First-principles data

compound; space group; measured; method; remark; result
orthorhombic Cs2NaCdAs2; Ibam; -; HSE06; -; largest absolute integrated magnetization in any As atomic sphere 0.27 μB
rhombohedral Rb3Tl3CoF8; R-3m; -; HSE06; -; largest absolute integrated magnetization in any Co atomic sphere 2.68 μB
monoclinic TmCrCl6; C2; -; HSE06; 4f moments left out; largest absolute integrated magnetization in any Cr atomic sphere 2.77 μB
BaSrBi; P4/nmm; -; HSE06; -; largest absolute integrated magnetization in any Sr atomic sphere 0.20 μB
monoclinic Li2CuHgF6; P2_1/c; -; HSE06; -; largest absolute integrated magnetization in any Cu atomic sphere 0.82 μB
monoclinic Rb2UOs3O12; C2; -; HSE06; -; largest absolute integrated magnetization in any Os atomic sphere 1.08 μB
monoclinic BaCaFe4O7; Cc; -; HSE06; -; "largest absolute integrated magnetization in any Fe atomic sphere 3.74 μB; largest absolute integrated magnetization in any O atomic sphere 0.25 μB"
rhombohedral NiPtO3; R-3; -; HSE06; -; largest absolute integrated magnetization in any Ni atomic sphere 1.69 μB
triclinic Fe3IBr7; P1; -; HSE06; -; "largest absolute integrated magnetization in any Fe atomic sphere 4.03 μB; largest absolute integrated magnetization in any I atomic sphere 0.23 μB; largest absolute integrated magnetization in any Br atomic sphere 0.19 μB"
tetragonal CrCmO4; I4_122; -; HSE06; -; "largest site-projected moment magnitude in the curium atomic spheres 6.47 μB; largest absolute integrated magnetization in any Cr atomic sphere 0.83 μB"
Ba2VCl6; P21/c; -; HSE06; -; largest absolute integrated magnetization in any V atomic sphere 2.48 μB
monoclinic cupric oxide; C2/m; CuO (C2/c): ordered moment 0.65 μB (for Cu); HSE06; -; "largest absolute integrated magnetization in any Cu atomic sphere 0.72 μB; largest absolute integrated magnetization in any O atomic sphere 0.14 μB"
tetragonal Mg2ZnMnO4; I-42m; -; HSE06; -; largest absolute integrated magnetization in any Mn atomic sphere 4.05 μB
LaMn4O(BO3)3; Cm; -; HSE06; -; largest absolute integrated magnetization in any Mn atomic sphere 4.25 μB
rhombohedral CaBi2InO6; R3; -; HSE06; -; "largest absolute integrated magnetization in any O atomic sphere 0.17 μB; largest absolute integrated magnetization in any Bi atomic sphere 0.12 μB"
monoclinic SnVI4; C2/m; -; HSE06; -; largest absolute integrated magnetization in any V atomic sphere 2.72 μB
rhombohedral ZnTiW(PO4)3; R3c; -; HSE06; -; "largest absolute integrated magnetization in any W atomic sphere 1.33 μB; largest absolute integrated magnetization in any Ti atomic sphere 0.13 μB"
CsYbSe2; P63/mmc; -; HSE06; -; largest absolute integrated magnetization in any Yb atomic sphere 0.96 μB
monoclinic Cs2Fe2Br7; Cm; -; HSE06; -; "largest absolute integrated magnetization in any Fe atomic sphere 3.91 μB; largest absolute integrated magnetization in any Br atomic sphere 0.14 μB"
Ca2SnIrO6; P21/c; -; HSE06; -; largest absolute integrated magnetization in any Ir atomic sphere 0.51 μB
monoclinic MnGaIrO6; C2/c; -; HSE06; -; "largest absolute integrated magnetization in any Mn atomic sphere 3.34 μB; largest absolute integrated magnetization in any Ir atomic sphere 1.02 μB; largest absolute integrated magnetization in any O atomic sphere 0.32 μB"
monoclinic Tl2CoBr4; P2_1/m; -; HSE06; -; largest absolute integrated magnetization in any Co atomic sphere 2.59 μB
hexagonal Ba3TiIr2O9; P6_3/mmc; -; HSE06; -; largest absolute integrated magnetization in any Ir atomic sphere 0.51 μB
triclinic NaFe3V3O12; P1; -; HSE06; -; "largest absolute integrated magnetization in any Fe atomic sphere 4.03 μB; largest absolute integrated magnetization in any O atomic sphere 0.15 μB"
monoclinic RbCuAl(PO4)2; P2_1/c; -; HSE06; -; largest absolute integrated magnetization in any Cu atomic sphere 0.77 μB
(H3O)Fe(AsF6)2F; Pnma; -; HSE06; -; largest absolute integrated magnetization in any Fe atomic sphere 3.37 μB
tetragonal Sr3Fe2O5Cl2; I4/mmm; ordered moment 4.4 μB (for Fe, at a low temperature, by neutron diffraction, on a powder); HSE06; -; largest absolute integrated magnetization in any Fe atomic sphere 3.81 μB
orthorhombic Li5CrBr4Cl4; Cmmm; -; HSE06; -; largest absolute integrated magnetization in any Cr atomic sphere 2.84 μB
orthorhombic tetracalcium aluminoferrite; Pnma; -; HSE06; -; "largest absolute integrated magnetization in any Fe atomic sphere 3.75 μB; largest absolute integrated magnetization in any O atomic sphere 0.18 μB"
Tutton's salt Tl2Co(SO4)2·6H2O; -; -; HSE06; -; largest absolute integrated magnetization in any Co atomic sphere 2.65 μB
monoclinic SrCu(TeO3)2; C2/c; -; HSE06; -; largest absolute integrated magnetization in any Cu atomic sphere 0.72 μB
monoclinic Li2PaGeSe4; P2/m; -; HSE06; -; largest absolute integrated magnetization in any Pa atomic sphere 0.94 μB